Calculated properties

CuSi2 (P-3m1) / r2SCAN / volume 16.5 Å³ per atom
ReHo3B7 (Cmcm) / r2SCAN / volume 11.7 Å³ per atom
Al6GaN4As3 (R3m) / r2SCAN / volume 15.2 Å³ per atom
In2Zn2S5 (P6_3mc) / r²SCAN+rVV10 / volume 21.8 Å³ per atom; vs measured: In2Zn2S5 (R3m): volume 22.00 Å³/atom (diffraction)
Fe3MgP2 (C2/m) / r2SCAN / volume 13.0 Å³ per atom
CsMg4Sb3 (P4/mmm) / r²SCAN+rVV10 / volume 31.7 Å³ per atom
Cs2SiOS2 (P-1) / r²SCAN+rVV10 / volume 29.9 Å³ per atom
Ga3In6Ag (P2_1/c) / r2SCAN / volume 23.4 Å³ per atom
ordered Sn0.5Si0.5O2 (I-4) / r2SCAN / volume 17.8 Å³ per atom
Mg0.75Cr0.25O (Fm-3m), random substitutional alloy / r2SCAN (remark: The cell didn't keep the structure that is given, since it was strained by 5%, so its values are those of a distorted form) / volume 9.7 Å³ per atom
half-Heusler BiPdGd / rVV10 / volume 26.6 Å³ per atom
WSi (P4/nmm) / r2SCAN / volume 14.0 Å³ per atom
ZrSnSeS3 (Pmn21) / r²SCAN+rVV10 / volume 24.1 Å³ per atom
Tl2AgAsTe2 (I-4m2) / mBEEF / volume 33.4 Å³ per atom
ZnAl2SiN4 (I-42m) / PBEsol+D3(BJ) / volume 10.2 Å³ per atom
FeCr2O4 (Fd-3m) / LDA / volume 9.6 Å³ per atom; vs measured: volume 10.50 Å³/atom (diffraction)